Cs3SeO4H [P-43m]
functional: r²SCAN+D4
computed electronic band gap: 2.28 eV

rhombohedral K2AgEuCl6 [#166]
functional: HSE06 hybrid DFT
computed electronic band gap: 1.12 eV

monoclinic CoInTiTe3 [#11]
functional: HSE06 hybrid DFT
computed electronic band gap: 0.28 eV

rhombohedral K3Sc3USe8 [#166]
functional: r²SCAN+rVV10
computed electronic band gap: 0.34 eV

InGaBiAs [P-4m2], 2 + 2 superlattice
functional: vdW-DF3-opt1
computed electronic band gap: 0.00 eV

C24H28N2 [P-1]
functional: HSE06 hybrid DFT
computed electronic band gap: 2.33 eV

monoclinic Ag2HgGeTe3S [#8]
functional: GW (G₀W₀@r²SCAN)
computed electronic band gap: 0.71 eV

tetragonal LaCeO2Br2 [#99]
functional: HSE06 hybrid DFT
computed electronic band gap: 3.54 eV

α-Dy2S3
functional: HSE06 hybrid DFT
remark: 4f levels left out
computed electronic band gap: 1.47 eV
lab value: band gap = 1.77 eV (orthorhombic)

hexagonal Mg3Y3CuZn2(10-10) slab [#189], 19.2 Å thick
functional: HISS
computed electronic band gap: 0.00 eV

Rb2Ca2US6 [C2/m]
functional: HSE06 hybrid DFT
computed electronic band gap: 2.50 eV

orthorhombic Ti6HfNb2In3 [#65], ε_biax = -2.4% in the (001) plane
functional: HSE06 hybrid DFT
computed electronic band gap: 0.00 eV

orthorhombic BaRu2Ge2 [#70], ε_biax = -1.5% in the (010) plane
functional: PBEsol+DMFT
computed electronic band gap: 0.00 eV

tetragonal Sr2Pd3GaSn4 [#115]
functional: r2SCAN meta-GGA
computed electronic band gap: 0.00 eV

alpha-WO3 [#130], ε_biax = +1% in the (001) plane
functional: HISS
remark: doubtful
computed electronic band gap: 2.40 eV
lab value: unstrained WO3 (phase not stated): band gap = 2.8 eV (orthorhombic)

rhombohedral W7Ni6 [#166]
functional: r2SCAN meta-GGA
computed electronic band gap: 0.00 eV

monoclinic Ta2SnO6 [#12], ε_biax = -1.6% in the (001) plane
functional: HSE06 hybrid DFT
computed electronic band gap: 3.22 eV

SnV3Br8 [R-3m]
functional: HSE06 hybrid DFT
computed electronic band gap: 3.21 eV

triclinic C6H12AgN2O8 [#2], pressure: 4 GPa
functional: r²SCAN+SOC
computed electronic band gap: 0.00 eV

monoclinic Mg2Al2MnS6 [#12]
functional: HSE06 hybrid DFT
computed electronic band gap: 2.34 eV

cubic PtS [#225]
functional: HSE06 hybrid DFT
computed electronic band gap: 0.00 eV
lab value: PtS (P42/mmc): optical gap = 1.4 eV (at an unstated temperature, by diffuse reflectance)

triclinic Zr2CrWTa4C8 [#2], ε_biax = -3% in the (001) plane
functional: HSE06 hybrid DFT
computed electronic band gap: 0.00 eV

palmierite-type Ba3Nb2O8
functional: GW (G₀W₀@r²SCAN)
computed electronic band gap: 6.71 eV

trigonal W3S2Se2Te2 [#156], pressure: 1.5 GPa
functional: HSE06+D3
computed electronic band gap: 1.01 eV

rhombohedral Nb3N2 [#167]
functional: HSE06 hybrid DFT
computed electronic band gap: 0.00 eV

orthorhombic Ba2InSbTe5 [#62]
functional: HSE06 hybrid DFT
computed electronic band gap: 1.23 eV

rhombohedral ordered Ga0.4Al0.6P [#160], +3.6% axial strain along [11-20] at fixed cross-section
functional: DFT (PBEsol)
computed electronic band gap: 1.26 eV

monoclinic Zn3Te2Se [#9]
functional: HSE06 hybrid DFT
computed electronic band gap: 2.23 eV

trigonal Na2IrF6 [#162], pressure: 5 GPa
functional: r²SCAN+rVV10
computed electronic band gap: 0.40 eV

CaTa2Ru3 [P4/mmm]
functional: DFT (PBEsol)
computed electronic band gap: 0.00 eV

CuZn2GaTe4 [I-42m], +0.8% biaxial strain in the (100) plane
functional: AM05
computed electronic band gap: 0.66 eV

tetragonal UAg2Ge2 [#139]
functional: r2SCAN meta-GGA
computed electronic band gap: 0.00 eV